Simulation summary

| crystal | symmetry | case | functional | remark | result | experimental value |
|---|---|---|---|---|---|---|
| ordered Mg1.5Zn4.5Au | Immm | - | DFT-r2SCAN | - | hyperbolic bandwidth 0.00 eV; average interband dielectric loss factor ε″ over the 800–2500 nm band 59 | - |
| Ba6Si | Pbcm | - | DFT-r2SCAN | - | ΔE_f -0.17 eV per atom | - |
| MgS(100)/AlSb(110) interface | - | - | r2SCAN+rVV10 with HSE06 band edges | - | VBM of the film relative to the substrate -1.57 eV; CBM of the film relative to the substrate 0.71 eV | - |
| GaInO3 | R-3 | conduction electrons | HSE06 + SOC | - | S (900 K, doping 1e+18 cm⁻³) -448 μV K⁻¹; S (900 K, doping 1e+19 cm⁻³) -255 μV K⁻¹; S (900 K, doping 1e+20 cm⁻³) -95 μV K⁻¹ | - |
| NiSb2Zr2 | P6_3/mmc | - | DFT-r2SCAN | - | ρ 7.76 g/cm^3 | - |
| CoInS3Zr | Cmcm | - | DFT-r2SCAN | - | electron effective mass along the a axis 0.35 m_e; effective electron mass in the c direction 3.3 m_e; electron effective mass along [010] 3.7 m_e | - |
| (0 0 1) ordered Ta0.8Nb0.2 surface | I4/m | t_film = 8.2 Å | DFT-PBEsol | - | calculated energy band gap 0.00 eV | - |
| (10-11) Ba4O6Rh surface | R-3c | top layer Ba, then 2 O, from the bulk band edges | DFT-HSE06 | - | surface ionization potential (IP) 4.10 eV | - |
| CrP2O6 | C2/c | - | r2SCAN+U shifted to the HSE06 gap | - | RI (long-wavelength limit) 1.60; clamped-ion dielectric permittivity ε(∞) 2.56; refractive index n (λ = 589 nm) 1.61; static electronic birefringence 0.032; birefringence at 589 nm 0.032; V_d 71 | - |
| Ge→S substitution at the NiGe(010)/Ge(001) junction interface | - | 1.55 x 10^14 cm^-2 | DFT-r2SCAN | the Fermi level reaches a band edge; an idealized interface; this method failed its lab check | Φ_Bn 0.36 eV; SBH for holes 0.00 eV | - |
| GaTi2 | Immm | - | DFT-PBEsol | - | ΔE_f -0.40 eV per atom | GaTi2 (P63/mmc): formation enthalpy = -117 kJ/mol (by high-temperature direct synthesis calorimetry) |
| Al2As4CaSr2 | C2/m | - | r2SCAN + SOC | The undoped crystal's own electrons and holes change the coefficient by 10 μV/K or more up to 10¹⁸ per cm³ at 600 K and up to 10¹⁹ at 900 K, and the second set's often at heavier doping and lower temperature too. Those values, of which some even have their sign reversed, hang on the gap, and on giving electrons and holes the same relaxation time. r2SCAN usually makes a gap too narrow. HSE06 gives these bands a gap of 0.78 eV | undoped Seebeck coefficient at 300 K in the density-of-states scattering model -754 μV K⁻¹; undoped Seebeck coefficient at 600 K in the density-of-states scattering model -410 μV K⁻¹; undoped Seebeck coefficient at 900 K in the density-of-states scattering model -291 μV K⁻¹ | - |